Crystal & Symmetry & Case & lab value & Functional & Remark & Result \\
\hline
Li$_{4}$SeO$_{5}$ & C2/c, monoclinic & O self-interstitial & - & HSE06 & - & (2+/1+) charge transition level above the VBM 0.45 eV; (2+/1+) charge transition level below the CBM 4.36 eV; (1+/0) charge transition level above the VBM 1.43 eV; (1+/0) charge transition level below the CBM 3.37 eV; (0/2-) charge transition level above the VBM 3.04 eV; (0/2-) charge transition level below the CBM 1.77 eV \\
YSc2N3 & Immm & at 300 K & - & r2SCAN & - & median phonon mean free path for heat conduction 30 nm; median v$_{g}$ of heat-carrying phonons 4.6 km s⁻¹; median heat-carrier lifetime 5.3 ps \\
CaScGe & P4/nmm, tetragonal & - & - & r2SCAN & - & real relative permittivity (n² − k²) at 633 nm 12; imaginary dielectric function ε$_{2}$(633 nm) 18 \\
BiMg$_{2}$ZrO$_{6}$ & R3, rhombohedral & - & - & r2SCAN & may be too low, without LO-TO splitting & phonon cutoff frequency 666 cm^-1 \\
KLa$_{5}$Te$_{8}$ & I$\bar{4}$, tetragonal & - & - & r2SCAN+rVV10 & - & E$_{form}$ -1.85 eV per atom \\
AgHgVO$_{4}$ & C2, monoclinic & p-type conduction & - & HSE06 + spin-orbit coupling & - & maximum PF/τ at 300 K 12 ×10¹⁰ W/(m K² s); maximum PF/τ at 600 K 23 ×10¹⁰ W/(m K² s); maximum PF/τ at 900 K 29 ×10¹⁰ W/(m K² s) \\
HgZn3 & P63/mmc & - & - & r2SCAN & - & volume 17.2 Å^3/atom \\
LiAlPo$_{2}$ & I$\bar{4}$2d, tetragonal & - & - & HSE06 & - & calculated smallest direct gap 2.05 eV; calculated band gap including spin-orbit coupling 1.23 eV; calculated smallest same-k valence-to-conduction gap with SOC 1.23 eV \\
MnGe$_{2}$Te$_{2}$F$_{2}$ & P$\bar{4}$m2, tetragonal & - & - & r2SCAN shifted to the HSE06 gap & - & calculated absorption edge offset above E$_{g}$ 1.34 eV; lowest photon energy with direct absorption coefficient α$_{dir}$ ≥ 10 μm⁻¹ 2.11 eV; α$_{dir}$(589 nm) 9.4 per μm; theoretical maximum power conversion efficiency of a 0.5 μm thick solar cell from direct absorption 5.0 % \\
RhCu$_{7}$ & P$\bar{6}$m2, hexagonal & - & - & r2SCAN & - & volume 13.0 Å^3/atom \\
MgIr$_{2}$Sn$_{2}$ & P$\bar{3}$m1, trigonal & - & - & r2SCAN & - & shortest Ir–Sn distance 2.67 Å; shortest Mg–Ir distance 2.75 Å \\
MgTa2O6 & C2/m & - & MgTa2O6 (P42/mnm): optical gap = 4.28 eV (at an unstated temperature, from the absorption edge in transmission, on a single crystal) & HLE16 & - & calculated energy gap 4.28 eV \\
C6ON2S4F & Cmc21 & - & - & r2SCAN+rVV10 & - & EFG V$_{zz}$ (O) -15.8 ×10²¹ V/m²; electric field gradient asymmetry η at the oxygen nucleus 0.16; size of the O NMR quadrupolar coupling C$_{Q}$ 9.75 MHz; position of the highest-frequency peak in the oxygen NQR spectrum 2.91 MHz; EFG V$_{zz}$ (F) 27.8 ×10²¹ V/m²; electric field gradient asymmetry η at the fluorine nucleus 0.13 \\
TaNb3Ga2 & Cmmm & - & - & r2SCAN & - & absorption cross section per particle volume (C$_{abs}$/V) for a small sphere immersed in water, 400 to 700 nm 11 μm²/μm³; absorption cross section per particle volume (C$_{abs}$/V) for a small sphere immersed in water, 700 to 1350 nm 4.2 μm²/μm³ \\
YTi$_{4}$Co$_{5}$ & P4/mmm, tetragonal & - & - & r2SCAN & - & elastic tensor component C$_{11}$ 242 GPa; elastic tensor component C$_{12}$ 80.6 GPa; elastic tensor component C$_{13}$ 87.6 GPa; elastic tensor component C$_{33}$ 250 GPa; elastic tensor component C$_{44}$ 71.4 GPa; elastic tensor component C$_{66}$ 81.9 GPa \\
YCd$_{2}$BiO$_{6}$ & R3, rhombohedral & - & - & HISS & - & frequency of the lowest Γ-point optical mode (negative values denote imaginary frequencies) 94.41 cm^-1 \\
ScPd$_{4}$Sn & C2/m, monoclinic & - & - & r2SCAN & - & elastic tensor component C$_{46}$ -3.6 GPa \\
Li$_{2}$MgBr$_{4}$ & Cmmm, orthorhombic & Bi on the Mg site, 1 in 8 & - & PBEsol+D3(BJ) & - & calculated max. energy gap near E$_{F}$ 3.100 eV; calculated electronic gap between occupied and empty levels 0.424 eV \\
Sc2PdAl3 & R-3m & - & - & r2SCAN & - & Sc 3d electron count per atom (filled states) 1.8; normalized first moment of the occupied Sc 3d projected density of states about E$_{F}$ -1.59 eV; Pd 4d electron count per atom (filled states) 9.3; normalized first moment of the occupied Pd 4d projected density of states about E$_{F}$ -3.94 eV; Al 3p electron count per atom (filled states) 2.5; normalized first moment of the occupied Al 3p projected density of states about E$_{F}$ -3.20 eV \\
Ba$_{3}$Al$_{2}$P$_{4}$ & C2/c, monoclinic & - & - & r2SCAN+rVV10 & - & elastic tensor component C$_{46}$ -1.5 GPa \\
ThZnAsN & R$\bar{3}$m, rhombohedral & - & - & r2SCAN+rVV10 & - & E$_{form}$ -1.33 eV per atom \\
Hf$_{5}$Te$_{4}$(110) surface & I4/m, tetragonal & - & - & r2SCAN+rVV10 & - & surface energy σ 0.74 J m⁻² \\
Mg$_{4}$NiPt$_{2}$ & R$\bar{3}$m, rhombohedral & - & - & r2SCAN & - & calculated band gap including spin-orbit coupling 0.00 eV \\
A-type Pu$_{2}$O$_{3}$ & - & +3.6% uniaxial strain along [11-20], other dimensions held & - & PBEsol & - & total magnetic moment per atom 2.00 μB per atom \\